crystal, symmetry, system, method, electronic specific-heat coefficient γ [mJ/(mol K²)], measured
VMn2As(110), "Fm-3m, cubic", d_slab = 16.0 Å, PBEsol+DMFT, 13.276, -
gamma′-Ni3Al, "Pm-3m, cubic", +3.6% equibiaxial strain in (110), PBEsol+DMFT, 23.020, "unstrained Ni3Al (Cu3Au type, Pm-3m): Sommerfeld coefficient = 10.74 ×10⁻⁴ k_B/K per atom (zero field, fit with T^2 ln T spin-fluctuation term, heat capacity)"
TaRu3, "P63/mmc, hexagonal", -, PBEsol+DMFT, 14.704, -
Ti3Ir2Ga3, "P-62m, hexagonal", -, PBEsol+DMFT, 7.112, -
PtPd2Cu6, "C2/m, monoclinic", -, PBEsol+DMFT, 6.516, -
MnCrS4, P-3m1, 2 + 2 superlattice, PBEsol+DMFT, 20.016, -
FeSi2, P4/mmm, -2.4% biaxial strain in the (001) plane, PBEsol+DMFT, 2.841, -
NbCu2, P6/mmm, -, PBEsol+DMFT, 2.265, -
CoV, P4/mmm, -, PBEsol+DMFT, 7.244, -
CrRh6Pd, "P4/mmm, tetragonal", -, PBEsol+DMFT, 38.000, -
Ti4BN3, "Pm-3m, cubic", at the lattice parameters of Hf4BN3, PBEsol+DMFT, 10.920, -
CaNi2As2, "P-3m1, trigonal", -, PBEsol+DMFT, 8.790, "CaNi2As2 (I4/mmm): Sommerfeld coefficient = 9.3 mJ/(mol K²) (from 2 to 10 K, from the heat capacity, on a single crystal)"
Co4Ag, "R-3m, rhombohedral", -, PBEsol+DMFT, 71.20, -
BaPtNiAl5, "Imm2, orthorhombic", -, PBEsol+DMFT, 5.920, -
CaNi4Sb2, "P42/mnm, tetragonal", -, PBEsol+DMFT, 22.512, -
TiRhCoTl, I-4m2, on the lattice of TiRhCoCd, PBEsol+DMFT, 22.100, -
TiO, "F-43m, cubic", -, PBEsol+DMFT, 10.222, -
Ti3NiS6, "R-3, rhombohedral", -, PBEsol+DMFT, 10.27, Ni0.3333TiS2 (alloy): Sommerfeld coefficient = 10 mJ/(mol K²)
Ru2AlSi, P4/mmm, "(110) surface, 4.1 Å film", PBEsol+DMFT, 10.560, -
Ti2MoVN4, P3m1, on the lattice of Cr2MoVN4, PBEsol+DMFT, 11.640, -
Ta5Fe, "P4/mmm, tetragonal", -, PBEsol+DMFT, 15.324, -
Fe3B2, P4/mbm, at 6 GPa, PBEsol+DMFT, 77.05, -
RbCrTeO6, "P312, trigonal", 15 GPa, PBEsol+DMFT, 45.486, -
L12 PtNi3, Pm-3m, +0.5% biaxial strain in the (001) plane, PBEsol+DMFT, 41.40, -